1. rhombohedral Y2MnZrS6 (space group R3, no. 146), -1.6% (10-10) biaxial strain: HSE lattice parameter c 17.58 Å, density 3.793 g/cm^3, average nearest-neighbor distance ⟨dNN⟩ 2.554 Å, shortest Zr nearest-neighbour distance 2.509 Å, distance from zirconium to the furthest atom in its first coordination sphere 2.611 Å, strain along the (10-10) plane normal 1.666 %
2. hexagonal Ti2ZnN (space group P6_3/mmc, no. 194), uniaxial strain ε = -2.4% along [1-100]: r²SCAN lattice parameter c 13.41 Å, density 5.667 g/cm^3, average nearest-neighbor distance ⟨dNN⟩ 2.232 Å, shortest N nearest-neighbour distance 2.043 Å, distance from nitrogen to the furthest atom in its first coordination sphere 2.068 Å, mean ε_trans 0.521 %
3. C2H12In2N2 (space group P21/c): r2SCAN+D3(BJ) (remark: doubtful) lattice parameter c 11.68 Å, angle β between the conventional lattice vectors a and c 114.9 °
4. tetragonal Cs2MgI2Cl2 (space group I4/mmm, no. 139), uniaxial strain ε = -2.25% along [100]: r²SCAN lattice parameter c 18.59 Å, density 3.923 g/cm^3, average nearest-neighbor distance ⟨dNN⟩ 2.975 Å, shortest Cl nearest-neighbour distance 2.598 Å, distance from chlorine to the furthest atom in its first coordination sphere 2.693 Å, mean ε_trans 0.787 %
5. L10 NiFe (space group P4/mmm, no. 123), uniaxial strain ε = +3% along [100]: r²SCAN lattice parameter c 3.474 Å, density 8.407 g/cm^3, average nearest-neighbor distance ⟨dNN⟩ 2.505 Å, shortest Fe nearest-neighbour distance 2.505 Å, distance from iron to the furthest atom in its first coordination sphere 2.592 Å [expt.: unstrained NiFe (P4/mmm): a = 2.533, c = 3.582 Å (diffraction); unstrained NiFe (tetrataenite, P4/mmm): density 8.275 g/cm³ (calculated from cell)]
6. trigonal BaMgCu2P2 (space group P-3m1, no. 164), +1.5% (10-10) biaxial strain: r²SCAN lattice parameter c 7.944 Å, density 5.093 g/cm^3, average nearest-neighbor distance ⟨dNN⟩ 2.572 Å, shortest Cu nearest-neighbour distance 2.352 Å, distance from copper to the furthest atom in its first coordination sphere 2.375 Å, strain along the (10-10) plane normal -0.991 %